{"compound": "tetragonal perovskite HfSrO3", "method": "r2SCAN + spin-orbit coupling", "E_g (r2SCAN+SOC) [eV]": 4.58, "measured": "HfSrO3 (cubic perovskite, Pm-3m): band gap = 6.1 eV"}
{"compound": "tetragonal MoO2", "method": "DFT-r2SCAN", "remark": "without LO-TO splitting", "highest optical phonon frequency at Γ [cm⁻¹]": 604, "measured": "MoO2 (monoclinic, P21/c): highest zone-centre phonon = 740 cm⁻¹ (film, Raman spectroscopy)"}
{"compound": "trigonal PbSn2Si", "space_group": "P3m1", "system": "at 1.5 GPa", "method": "PET-MAD-S 1.6 (machine-learned potential)", "remark": "without LO-TO splitting", "highest optical phonon frequency at Γ [cm⁻¹]": 439}
{"compound": "AlAs/Zn0.5Mg0.5S0.875Te0.125 on Ge(110)", "method": "HSE06 + spin-orbit coupling", "valence-band offset (AlAs minus Zn0.5Mg0.5S0.875Te0.125) [eV]": 0.963, "computed band gap of AlAs [eV]": 1.967, "computed band gap of Zn0.5Mg0.5S0.875Te0.125 [eV]": 3.019}
{"compound": "monoclinic In7As5Sb2", "space_group": "Cm", "system": "neutral fluorine in an interstitial position (F_i), 42-atom cell", "method": "rev-vdW-DF2", "computed occupied-unoccupied gap [eV]": 0.000}
{"compound": "orthorhombic Mg2OS", "space_group": "Pmmn", "method": "DFT-r2SCAN", "average volume per atom [Å³ per atom]": 13.8}
{"compound": "triclinic NpCeNa2Cl8", "space_group": "P-1", "method": "r2SCAN+U", "computed smallest direct gap [eV]": 1.93, "computed band-gap energy (incl. SOC) [eV]": 1.66}
{"compound": "monoclinic VPuO5", "space_group": "C2/c", "method": "r2SCAN+U", "absolute local spin moment on Pu including SOC [μ_B]": 2.53, "net μ_spin (SOC) [μB per formula unit]": 2.85}
{"compound": "orthorhombic RuCaO3", "space_group": "Cmcm", "method": "DFT-r2SCAN", "vibrational Helmholtz free energy at 50 K [meV atom⁻¹]": 66, "vibrational Helmholtz free energy at 100 K [meV atom⁻¹]": 65, "vibrational Helmholtz free energy at 200 K [meV atom⁻¹]": 58, "vibrational Helmholtz free energy at 298 K [meV atom⁻¹]": 44, "vibrational Helmholtz free energy at 600 K [meV atom⁻¹]": -36, "vibrational Helmholtz free energy at 1000 K [meV atom⁻¹]": -198}
{"compound": "BiSc4Te3", "space_group": "Cmmm", "method": "r2SCAN+rVV10", "modulus of elasticity in shear [GPa]": 35.7, "Young's modulus [GPa]": 91.3, "transverse contraction ratio": 0.28, "crystal density [g/cc]": 6.27, "bulk modulus under hydrostatic loading [GPa]": 68.4, "universal anisotropic index": 2.1}
{"compound": "Ag2HgSiTe3Se", "space_group": "Cm", "method": "r2SCAN+rVV10", "average on-site force constant of Ag [N/m]": 54, "average on-site force constant of Hg [N/m]": 60, "average on-site force constant of Si [N/m]": 186, "average on-site force constant of Te [N/m]": 116, "average on-site force constant of Se [N/m]": 123}
{"compound": "orthorhombic WTa3", "space_group": "Immm", "system": "(112) slab", "method": "DFT-r2SCAN", "surface energy γ [J m⁻²]": 2.81}
{"compound": "Sc2Nb", "space_group": "C2/m", "method": "G₀W₀@r2SCAN", "inelastic lifetime τ of 2 eV electrons in the G0W0 approximation [fs]": 4.0, "G0W0 electron inelastic mean free path at 2 eV [nm]": 0.7, "G0W0 electron inelastic mean free path at 5 eV [nm]": 0.2, "inelastic lifetime τ of 2 eV holes in the G0W0 approximation [fs]": 2.6, "inelastic scattering length of holes at 2 eV in the G0W0 approximation [nm]": 0.6}
{"compound": "Sr2PrPaBi4", "space_group": "P2/m", "method": "r2SCAN+rVV10", "effective mass of electrons [mₑ]": 2.00}
{"compound": "orthorhombic HgMg3O4", "space_group": "Cmmm", "method": "r2SCAN + spin-orbit coupling", "valence-band spin splitting Δ_v [meV]": 0.00, "valence-band spin-splitting coefficient α [eV Å]": 0.00, "spin-splitting energy ΔE (CB) [meV]": 0.00, "conduction-band spin-splitting constant α [eV Å]": 0.00}
{"compound": "Mg3Al14O24", "space_group": "Cm", "method": "DFT-r2SCAN", "remark": "signs depend on the cell's orientation", "electronic term of the EO tensor element r13 [pm/V]": 0.01, "electronic term of the EO tensor element r33 [pm/V]": 0.02, "electronic term of the EO tensor element r53 [pm/V]": 0.04, "electronic term of the EO tensor element r31 [pm/V]": 0.04, "electronic term of the EO tensor element r42 [pm/V]": -0.04, "electronic term of the EO tensor element r11 [pm/V]": -0.02}
{"compound": "rhombohedral CrSc6O12", "space_group": "R-3", "method": "DFT-HSE06", "computed band gap E_g [eV]": 1.93}
{"compound": "monoclinic Sc2Y2BCl5", "space_group": "C2/m", "method": "DFT-r2SCAN", "plasma frequency ω_p [eV]": 2.16, "root mean square (RMS) electron velocity on the Fermi surface [×10⁵ m/s]": 3.37, "λ × ρ_0 [×10⁻¹⁶ Ω m²]": 37.3, "lowest Drude plasma frequency [eV]": 0.84, "highest plasma frequency ω_p in any direction [eV]": 3.49, "product of resistivity and electron mean free path along the most favourable axis [×10⁻¹⁶ Ω m²]": 14.5}
{"compound": "Ca2TiO3F2", "space_group": "P4/nmm", "method": "DFT-r2SCAN", "effective mass of electrons [mₑ]": 0.90}
{"compound": "TiMoCu2", "space_group": "Imm2", "method": "DFT-PBEsol", "lowest ω_opt(Γ) (< 0 if imaginary) [cm⁻¹]": 80.18}
{"compound": "cubic TiN(100) on zircon-type HfSiO4(110)", "method": "r2SCAN+rVV10", "minimum interfacial distance [Å]": 2.15, "interface dipole potential [eV]": -1.07}
{"compound": "orthorhombic V2LaSr3O8", "space_group": "Amm2", "method": "r2SCAN+U", "V_zz at the La nucleus [×10²¹ V/m²]": -14.0, "electric field gradient asymmetry η at the lanthanum nucleus": 0.04, "magnitude of e²qQ/h at the La site [MHz]": 69.7, "highest NQR transition frequency for La [MHz]": 14.9}
{"compound": "amorphous La–O (40 at.% La and 60 at.% O)", "system": "antimony substituting for lanthanum (Sb_La), mean over sites", "method": "DFT-HSE06", "remark": "this method failed its lab check; a learned potential made the glass", "E(0/+2) - E_VBM [eV]": 2.39, "E_CBM - E(0/+2) [eV]": 2.37}
{"compound": "monoclinic W2BiAgO8", "space_group": "C2/m", "method": "DFT-HSE06", "computed smallest direct gap [eV]": 3.99, "computed band-gap energy (incl. SOC) [eV]": 3.36, "computed lowest direct energy gap with spin–orbit effects [eV]": 3.50}
{"compound": "monoclinic Nb7Hf2", "space_group": "C2/m", "method": "SG4", "average volume per atom [Å³ per atom]": 18.3}
{"compound": "IrPd3", "space_group": "I4/mmm", "system": "(100) surface, 7.8 Å film", "method": "PET-MAD-S 1.6 (machine-learned potential)", "surface energy γ [J m⁻²]": 2.00}
{"compound": "orthorhombic BiPtBaAs", "space_group": "Cmcm", "method": "r2SCAN+rVV10", "Ba 5p electron count per atom (filled states)": 6.0, "barium 5p band centre (filled states only, Fermi level at zero) [eV]": -13.69, "Pt 5d electron count per atom (filled states)": 9.1, "platinum 5d band centre (filled states only, Fermi level at zero) [eV]": -3.36, "Bi 6s electron count per atom (filled states)": 1.8, "bismuth 6s band centre (filled states only, Fermi level at zero) [eV]": -11.18}
{"compound": "langasite-type Ba3Zn3TeO14P2", "system": "p-type transport", "method": "r2SCAN + spin-orbit coupling", "thermoelectric power at 300 K and a carrier density of 1e+18 cm⁻³ [μV K⁻¹]": 697, "thermoelectric power at 300 K and a carrier density of 1e+19 cm⁻³ [μV K⁻¹]": 498, "thermoelectric power at 300 K and a carrier density of 1e+20 cm⁻³ [μV K⁻¹]": 300, "thermoelectric power at 300 K and a carrier density of 1e+21 cm⁻³ [μV K⁻¹]": 106}
{"compound": "orthorhombic Al4CoLa", "space_group": "Pmma", "method": "r2SCAN + spin-orbit coupling", "remark": "The undoped crystal's own electrons and holes change the coefficient by 10 μV/K or more up to 10²⁰ per cm³ at 300 K, up to 10²¹ at 600 K and up to 10²¹ at 900 K, and the second set's often at heavier doping and lower temperature too. Those values, of which some even have their sign reversed, hang on the overlap, and on giving electrons and holes the same relaxation time. HSE06 gives these bands no gap", "intrinsic c-axis thermopower at 300 K [μV K⁻¹]": -9, "intrinsic c-axis thermopower at 600 K [μV K⁻¹]": -6, "intrinsic c-axis thermopower at 900 K [μV K⁻¹]": -1}
{"compound": "orthorhombic GaY4SbS9", "space_group": "Aea2", "method": "DFT-r2SCAN", "average volume per atom [Å³ per atom]": 22.1, "measured": "volume = 21.67 Å³/atom (293 K, diffraction)"}
{"compound": "amorphous W–O (25 at.% W and 75 at.% O)", "system": "niobium substituting for tungsten (Nb_W), mean over sites", "method": "DFT-HSE06", "remark": "this method missed its lab check; a learned potential made the glass; only 2 of 6 sites gave a value", "vertical transition level (-1 → 0) relative to the valence band maximum [eV]": 0.07, "E_CBM − ε_vert(-1→0) [eV]": 3.66}
{"compound": "tetragonal AgCuSr", "space_group": "I-4m2", "method": "DFT-r2SCAN", "V_zz at the Cu nucleus [×10²¹ V/m²]": 4.05, "electric field gradient asymmetry η at the copper nucleus": 0.36, "magnitude of e²qQ/h at the Cu site [MHz]": 21.5, "highest NQR transition frequency for Cu [MHz]": 11.0, "V_zz at the Ag nucleus [×10²¹ V/m²]": 9.21, "electric field gradient asymmetry η at the silver nucleus": 0.24}